Computed values

At the r2SCAN meta-GGA level, La2PdPt3Zn4 (P-4m2) (remark: metallic, and in good metals electrons carry most of the heat) shows a bulk modulus divided by modulus of rigidity of 5.10, a P-wave velocity VP of 3.69 km s⁻¹, a transverse wave speed cT of 1.46 km s⁻¹, a mean sound speed of 1.65 km s⁻¹, a Debye temperature TD of 183 K and a minimal lattice thermal conductivity (k_min) of 0.51 W/mK.
According to r2SCAN meta-GGA, Sn1 Ti1 V1 (I4/mmm) (remark: metallic, and in good metals electrons carry most of the heat) has a bulk modulus divided by modulus of rigidity of 2.85, a P-wave velocity VP of 4.83 km s⁻¹, a transverse wave speed cT of 2.36 km s⁻¹, a mean sound speed of 2.65 km s⁻¹, a Debye temperature TD of 301 K and a minimal lattice thermal conductivity (k_min) of 0.77 W/mK.
According to r2SCAN meta-GGA, Co1 Ga2 Mg1 (P21/c) (remark: metallic, and in good metals electrons carry most of the heat) has a bulk modulus divided by modulus of rigidity of 1.59, a P-wave velocity VP of 5.39 km s⁻¹, a transverse wave speed cT of 3.15 km s⁻¹, a mean sound speed of 3.50 km s⁻¹, a Debye temperature TD of 423 K and a minimal lattice thermal conductivity (k_min) of 1.1 W/mK.
At the r2SCAN meta-GGA level, Cu12 Ge1 Si3 (P4/mmm) (remark: metallic, and in good metals electrons carry most of the heat) shows a bulk modulus divided by modulus of rigidity of 2.56, a P-wave velocity VP of 5.45 km s⁻¹, a transverse wave speed cT of 2.76 km s⁻¹, a mean sound speed of 3.10 km s⁻¹, a Debye temperature TD of 405 K and a minimal lattice thermal conductivity (k_min) of 1.2 W/mK.
According to r2SCAN meta-GGA, Ge6 Ru4 Y1 (I-42m) (remark: metallic, and in good metals electrons carry most of the heat) has a bulk modulus divided by modulus of rigidity of 2.07, a P-wave velocity VP of 5.68 km s⁻¹, a transverse wave speed cT of 3.08 km s⁻¹, a mean sound speed of 3.44 km s⁻¹, a Debye temperature TD of 395 K and a minimal lattice thermal conductivity (k_min) of 0.98 W/mK.
At the r2SCAN meta-GGA level, Cl2 Hg2 O2 Sr1 (P21/c) shows a bulk modulus divided by modulus of rigidity of 2.40, a P-wave velocity VP of 3.23 km s⁻¹, a transverse wave speed cT of 1.67 km s⁻¹, a mean sound speed of 1.87 km s⁻¹, a Debye temperature TD of 203 K and a minimal lattice thermal conductivity (k_min) of 0.49 W/mK.
At the r2SCAN meta-GGA level, Co1 Ir2 Ta1 (P4/mmm) (remark: metallic, and in good metals electrons carry most of the heat) shows a bulk modulus divided by modulus of rigidity of 1.76, a P-wave velocity VP of 5.17 km s⁻¹, a transverse wave speed cT of 2.94 km s⁻¹, a mean sound speed of 3.27 km s⁻¹, a Debye temperature TD of 403 K and a minimal lattice thermal conductivity (k_min) of 1.1 W/mK.
According to r2SCAN meta-GGA, In1 Ni1 Rh1 Ti1 (I-4m2) (remark: metallic, and in good metals electrons carry most of the heat) has a bulk modulus divided by modulus of rigidity of 3.07, a P-wave velocity VP of 5.28 km s⁻¹, a transverse wave speed cT of 2.52 km s⁻¹, a mean sound speed of 2.83 km s⁻¹, a Debye temperature TD of 343 K and a minimal lattice thermal conductivity (k_min) of 0.95 W/mK.
According to r2SCAN meta-GGA, Au4 Ga3 In1 Sr2 (P-4m2) (remark: metallic, and in good metals electrons carry most of the heat) has a bulk modulus divided by modulus of rigidity of 3.05, a P-wave velocity VP of 3.34 km s⁻¹, a transverse wave speed cT of 1.60 km s⁻¹, a mean sound speed of 1.79 km s⁻¹, a Debye temperature TD of 190 K and a minimal lattice thermal conductivity (k_min) of 0.46 W/mK.
At the r2SCAN meta-GGA level, As6 Ba1 Pt4 (C2/c) shows a bulk modulus divided by modulus of rigidity of 2.00, a P-wave velocity VP of 4.49 km s⁻¹, a transverse wave speed cT of 2.46 km s⁻¹, a mean sound speed of 2.74 km s⁻¹, a Debye temperature TD of 300 K and a minimal lattice thermal conductivity (k_min) of 0.71 W/mK.
At the r2SCAN meta-GGA level, thulium orthovanadate (TmVO4) (I41/a) shows a bulk modulus divided by modulus of rigidity of 2.45, a P-wave velocity VP of 6.11 km s⁻¹, a transverse wave speed cT of 3.14 km s⁻¹, a mean sound speed of 3.52 km s⁻¹, a Debye temperature TD of 466 K and a minimal lattice thermal conductivity (k_min) of 1.4 W/mK.
At the r2SCAN+U level, B4 O8 U1 (C2/c) shows a bulk modulus divided by modulus of rigidity of 1.40, a P-wave velocity VP of 7.34 km s⁻¹, a transverse wave speed cT of 4.44 km s⁻¹, a mean sound speed of 4.91 km s⁻¹, a Debye temperature TD of 714 K and a minimal lattice thermal conductivity (k_min) of 2.2 W/mK.
According to r2SCAN meta-GGA, Au1 Mg4 Rh3 (R-3m) (remark: metallic, and in good metals electrons carry most of the heat) has a bulk modulus divided by modulus of rigidity of 1.99, a P-wave velocity VP of 4.97 km s⁻¹, a transverse wave speed cT of 2.73 km s⁻¹, a mean sound speed of 3.04 km s⁻¹, a Debye temperature TD of 366 K and a minimal lattice thermal conductivity (k_min) of 0.95 W/mK.
According to r2SCAN+U, MgNb4VO12 (P1) has a bulk modulus divided by modulus of rigidity of 2.21, a P-wave velocity VP of 6.20 km s⁻¹, a transverse wave speed cT of 3.29 km s⁻¹, a mean sound speed of 3.68 km s⁻¹, a Debye temperature TD of 475 K and a minimal lattice thermal conductivity (k_min) of 1.3 W/mK.
At the r2SCAN meta-GGA level, Co2 Ni5 (C2/c) (remark: metallic, and in good metals electrons carry most of the heat) shows a bulk modulus divided by modulus of rigidity of 2.46, a P-wave velocity VP of 6.08 km s⁻¹, a transverse wave speed cT of 3.12 km s⁻¹, a mean sound speed of 3.50 km s⁻¹, a Debye temperature TD of 475 K and a minimal lattice thermal conductivity (k_min) of 1.4 W/mK.
Measurements on FeSi2 (Cmce) find a mean speed of sound of 5.663 km/s (average sound velocity). Measurements on FeSi2 (β, Cmce) find a Debye temperature of 640 K. According to r2SCAN meta-GGA, iron disilicide (FeSi2) (C2/m) has a bulk modulus divided by modulus of rigidity of 1.60, a P-wave velocity VP of 7.93 km s⁻¹, a transverse wave speed cT of 4.63 km s⁻¹, a mean sound speed of 5.14 km s⁻¹, a Debye temperature TD of 667 K and a minimal lattice thermal conductivity (k_min) of 1.8 W/mK.
According to r2SCAN meta-GGA, Mg4 Nb1 Pd5 (P4/mmm) (remark: metallic, and in good metals electrons carry most of the heat) has a bulk modulus divided by modulus of rigidity of 2.18, a P-wave velocity VP of 5.03 km s⁻¹, a transverse wave speed cT of 2.68 km s⁻¹, a mean sound speed of 3.00 km s⁻¹, a Debye temperature TD of 356 K and a minimal lattice thermal conductivity (k_min) of 0.92 W/mK.
According to r2SCAN meta-GGA, Cu4 Hf1 Rh1 (F-43m) (remark: metallic, and in good metals electrons carry most of the heat) has a bulk modulus divided by modulus of rigidity of 2.73, a P-wave velocity VP of 4.95 km s⁻¹, a transverse wave speed cT of 2.45 km s⁻¹, a mean sound speed of 2.76 km s⁻¹, a Debye temperature TD of 348 K and a minimal lattice thermal conductivity (k_min) of 0.99 W/mK.
According to r2SCAN+rVV10, As1 F6 H3 O1 (P-1) has a bulk modulus divided by modulus of rigidity of 1.40, a P-wave velocity VP of 3.46 km s⁻¹, a transverse wave speed cT of 2.10 km s⁻¹, a mean sound speed of 2.32 km s⁻¹, a Debye temperature TD of 324 K and a minimal lattice thermal conductivity (k_min) of 0.94 W/mK.
At the r2SCAN+U+rVV10 level, B1 C5 Cl2 Mn1 O5 (Fdd2) shows a bulk modulus divided by modulus of rigidity of 2.77, a P-wave velocity VP of 2.82 km s⁻¹, a transverse wave speed cT of 1.39 km s⁻¹, a mean sound speed of 1.56 km s⁻¹, a Debye temperature TD of 184 K and a minimal lattice thermal conductivity (k_min) of 0.49 W/mK.
At the r2SCAN+rVV10 level, BaSbBr (P21/m) (remark: metallic, and in good metals electrons carry most of the heat) shows a bulk modulus divided by modulus of rigidity of 1.59, a P-wave velocity VP of 3.41 km s⁻¹, a transverse wave speed cT of 1.99 km s⁻¹, a mean sound speed of 2.21 km s⁻¹, a Debye temperature TD of 203 K and a minimal lattice thermal conductivity (k_min) of 0.39 W/mK.
At the r2SCAN meta-GGA level, Ni1 Sb4 Sn1 Zr10 (I422) (remark: metallic, and in good metals electrons carry most of the heat) shows a bulk modulus divided by modulus of rigidity of 2.08, a P-wave velocity VP of 5.07 km s⁻¹, a transverse wave speed cT of 2.74 km s⁻¹, a mean sound speed of 3.06 km s⁻¹, a Debye temperature TD of 327 K and a minimal lattice thermal conductivity (k_min) of 0.76 W/mK.
At the r2SCAN meta-GGA level, Si1 Y1 Zr1 (P4/nmm) (remark: metallic, and in good metals electrons carry most of the heat) shows a bulk modulus divided by modulus of rigidity of 1.86, a P-wave velocity VP of 5.46 km s⁻¹, a transverse wave speed cT of 3.06 km s⁻¹, a mean sound speed of 3.40 km s⁻¹, a Debye temperature TD of 357 K and a minimal lattice thermal conductivity (k_min) of 0.80 W/mK.
At the r2SCAN meta-GGA level, Al4 Co1 Si2 Y2 (I4/mmm) (remark: metallic, and in good metals electrons carry most of the heat) shows a bulk modulus divided by modulus of rigidity of 1.34, a P-wave velocity VP of 7.02 km s⁻¹, a transverse wave speed cT of 4.30 km s⁻¹, a mean sound speed of 4.75 km s⁻¹, a Debye temperature TD of 540 K and a minimal lattice thermal conductivity (k_min) of 1.3 W/mK.
At the r2SCAN meta-GGA level, Cr1 S8 V4 (P63/mmc) shows a bulk modulus divided by modulus of rigidity of 1.06, a P-wave velocity VP of 6.09 km s⁻¹, a transverse wave speed cT of 3.94 km s⁻¹, a mean sound speed of 4.32 km s⁻¹, a Debye temperature TD of 507 K and a minimal lattice thermal conductivity (k_min) of 1.2 W/mK.
At the r2SCAN meta-GGA level, Ca2 Cu1 N1 (Cmcm) (remark: metallic, and in good metals electrons carry most of the heat) shows a bulk modulus divided by modulus of rigidity of 1.72, a P-wave velocity VP of 5.35 km s⁻¹, a transverse wave speed cT of 3.06 km s⁻¹, a mean sound speed of 3.40 km s⁻¹, a Debye temperature TD of 379 K and a minimal lattice thermal conductivity (k_min) of 0.89 W/mK.
At the r2SCAN meta-GGA level, K2 Na2 Nb2 O13 Sm4 (C2/c) shows a bulk modulus divided by modulus of rigidity of 1.96, a P-wave velocity VP of 5.35 km s⁻¹, a transverse wave speed cT of 2.95 km s⁻¹, a mean sound speed of 3.29 km s⁻¹, a Debye temperature TD of 398 K and a minimal lattice thermal conductivity (k_min) of 1.0 W/mK.
According to r2SCAN+rVV10, Ba2Mg2As3 (C2/m) has a bulk modulus divided by modulus of rigidity of 1.47, a P-wave velocity VP of 4.41 km s⁻¹, a transverse wave speed cT of 2.63 km s⁻¹, a mean sound speed of 2.91 km s⁻¹, a Debye temperature TD of 284 K and a minimal lattice thermal conductivity (k_min) of 0.58 W/mK.
At the r2SCAN+rVV10 level, Cu2 Te4 W1 (P-42m) shows a bulk modulus divided by modulus of rigidity of 1.59, a P-wave velocity VP of 2.58 km s⁻¹, a transverse wave speed cT of 1.51 km s⁻¹, a mean sound speed of 1.68 km s⁻¹, a Debye temperature TD of 164 K and a minimal lattice thermal conductivity (k_min) of 0.34 W/mK.
According to r2SCAN meta-GGA, Mg1 O8 Zn7 (P3m1) has a bulk modulus divided by modulus of rigidity of 3.41, a P-wave velocity VP of 6.17 km s⁻¹, a transverse wave speed cT of 2.83 km s⁻¹, a mean sound speed of 3.19 km s⁻¹, a Debye temperature TD of 417 K and a minimal lattice thermal conductivity (k_min) of 1.3 W/mK.
According to r2SCAN meta-GGA, Bi2 Cu1 O12 Se4 (P21/c) has a bulk modulus divided by modulus of rigidity of 2.02, a P-wave velocity VP of 3.22 km s⁻¹, a transverse wave speed cT of 1.76 km s⁻¹, a mean sound speed of 1.96 km s⁻¹, a Debye temperature TD of 235 K and a minimal lattice thermal conductivity (k_min) of 0.61 W/mK.
According to r2SCAN meta-GGA, strontium fluorotitanate (SrTiF6) (R-3) has a bulk modulus divided by modulus of rigidity of 0.38, a P-wave velocity VP of 2.21 km s⁻¹, a transverse wave speed cT of 1.69 km s⁻¹, a mean sound speed of 1.81 km s⁻¹, a Debye temperature TD of 209 K and a minimal lattice thermal conductivity (k_min) of 0.47 W/mK.